First-principles data

According to r2SCAN+rVV10, Fm-3m Cu(111) on Fm-3m Xe(111) (remark: this method failed a lab check: work of separation) has an interfacial work of separation of 0.243 J/m2. At the r2SCAN+rVV10 level, Ag2AlInSe4 (space group I-4) shows an electron DOS effective mass of 0.13 m_e, a N_c at 300 K of 1.1e+18 per cm³, an energy difference between the first and second conduction bands of 1.77 eV, a hole eff. mass of 1.0 m_e, a hole density-of-states effective mass of 1.5 m_e and an effective density of states in the valence band at 300 K of 4.5e+19 per cm³. According to r²SCAN, CGeV2 (space group P6_3/mmc) has an electrical resistivity at 300 K of 29 uOhm cm. As measured, it has a resistivity of 36 μΩ cm (300 K). According to r²SCAN, Nb6PtV (space group Pm-3) has a σ_abs/V for a small spherical nanoparticle in water at λ = 400–700 nm of 11 μm²/μm³ and a σ_abs/V for a small spherical nanoparticle in water at λ = 700–1350 nm of 2.9 μm²/μm³. According to r²SCAN, CaLa2Ir (space group R-3m) has a real part of the relative permittivity at 633 nm of -4.8 and a dielectric loss factor ε″ at 633 nm wavelength of 6.8. According to r2SCAN+rVV10, CSO3ClF3 (space group P21/c) has an electric field gradient V_zz at Cl of 38.5 ×10²¹ V/m², a quadrupole asymmetry parameter for chlorine of 0.05, a magnitude of e²qQ/h at the Cl site of 76.0 MHz and a highest ν_NQR(Cl) of 38.0 MHz. According to r2SCAN+U, MgO4V2 (space group P1) has a conduction-band effective mass of 18.00 m_e. According to r2SCAN+rVV10, GeK2SSe2 (space group P-1) has a conduction-band effective mass at 2° from the c axis of 0.77 m_e, an electron effective mass m_e* (19° off the b-axis) of 1.8 m_e and a CB effective mass m_e* at 11° from the a* direction of 3.6 m_e. According to DD-RSH-CAM, substitutional W on the Ta site (W_Ta) in M'-O4TaY has a (0/+) CTL above the VBM of 4.21 eV, a (0/+) CTL below the CBM of 2.72 eV, a (-/0) CTL above the VBM of 5.14 eV, a (-/0) CTL below the CBM of 1.79 eV, a (3-/-) CTL above the VBM of 6.55 eV and a (3-/-) CTL below the CBM of 0.38 eV. At the LDA level, AsBaPt2 (space group I-42d) (-3% [110] uniaxial strain) shows a strain energy per atom of 3.038 meV atom⁻¹ and a longitudinal stress in uniaxial tension (+) or compression (−) of -1.239 GPa. According to r²SCAN, hexagonal diamond Si has an electric field gradient V_zz at Si of 0.39 ×10²¹ V/m² and a quadrupole asymmetry parameter for silicon of 0.00. At the r2SCAN+rVV10 level, C24H26N4 (space group P-1) shows a 44 component of the elastic stiffness tensor in Voigt notation of 3.9 GPa, a 55 component of the elastic stiffness tensor in Voigt notation of 6.8 GPa, a 66 component of the elastic stiffness tensor in Voigt notation of 4.9 GPa, a 14 component of the elastic stiffness tensor in Voigt notation of -0.4 GPa, a 15 component of the elastic stiffness tensor in Voigt notation of -0.9 GPa and a 16 component of the elastic stiffness tensor in Voigt notation of -0.1 GPa. At the r²SCAN level, Co2InTi(110) surface (space group Fm-3m) shows a work function Φ of 4.5 eV. At the r²SCAN level, Zn3Ga4Al2 (space group P3m1) shows an unscreened Drude plasma energy of 9.63 eV, a lowest unscreened intraband plasma energy over electric-field directions of 9.53 eV, a ħω of the lowest plasmon of 13.79 eV, a localized surface plasmon resonance quality factor −ε_1/ε_2 at 633 nm of 3.3, a solar absorptance α_s (opaque) of 7 % and a visible light transmission (VLT) through a 10 nm film of 9 %. At the the study of doping limits (r2SCAN+rVV10, against HSE06's band edges) level, Zn5Te4S (space group Imm2) shows an n-type doping limit below the CBM of 0.34 eV, a p-type doping limit relative to the valence band maximum of -0.70 eV and a max(n-type doping limit below CBM, p-type doping limit above VBM) of 0.34 eV. According to rev-vdW-DF2, Hf substituting for Nb in A15 Nb3Sn (space group Pm-3n) (1 in 24) has a mean density of states in a window of roughly ±0.4 eV centred on E_F of 1.167 states/eV per atom. At the r²SCAN level, Ag2S2Se2SiSr (space group C2) shows a 46 component of the elastic stiffness tensor in Voigt notation of 0.1 GPa. According to r2SCAN+rVV10, CeK4S8U3 (space group R-3m) has a J_s of 0.27 T and a P(E_F) of 100 %. According to r²SCAN, AgCo2Sc8 (space group Imm2) (remark: metallic, and in good metals electrons carry most of the heat) has a B/G of 2.06, a v_l of 5.13 km/s, a shear wave velocity of 2.78 km/s, an average sound speed v_avg of 3.11 km/s, a θ_Debye of 339 K and an amorphous limit of the lattice thermal conductivity of 0.80 W/(m K). At the GGA-PBEsol level, alpha-AgGaO2 (space group R-3m) (-3% uniaxial strain along [0001]) (remark: without LO-TO splitting) shows a highest-frequency Γ mode without LO–TO splitting of 694 cm-1. Experiment gives unstrained AgGaO2 (3-layer polytype, R-3m) a highest zone-centre phonon of 674 cm⁻¹ (powder, Raman). At the r²SCAN level, As2CeRh2 (space group P4/nmm) shows an ε_2^inter(3 eV) of 13 and an ε_2^inter(5 eV) of 8.4. At the r²SCAN level, Cr5KS8 (space group C2/m) (for T = 300 K) shows a lattice thermal conductivity κ_L in the a direction of 2.5 W/(m K), a κ_lat (b axis) of 8.0 W/(m K) and a LTC along the c-axis of 2.0 W/(m K). According to r²SCAN, PdPt3Ta (space group C2/c) has an orbital-resolved DOS at E_F for Ta 5d (eV⁻¹ per Ta atom) of 0.73, an orbital-resolved DOS at E_F for Pd 4d (eV⁻¹ per Pd atom) of 0.48 and an orbital-resolved DOS at E_F for Pt 5d (eV⁻¹ per Pt atom) of 0.54. According to r2SCAN+rVV10, La4Rh3Bi8 (space group P-4m2) has an orbital-resolved DOS at E_F for La 5d (eV⁻¹ per La atom) of 0.64, an orbital-resolved DOS at E_F for La 4f (eV⁻¹ per La atom) of 0.11, an orbital-resolved DOS at E_F for Rh 4d (eV⁻¹ per Rh atom) of 1.01, an orbital-resolved DOS at E_F for Bi 6s (eV⁻¹ per Bi atom) of 0.024 and an orbital-resolved DOS at E_F for Bi 6p (eV⁻¹ per Bi atom) of 0.52.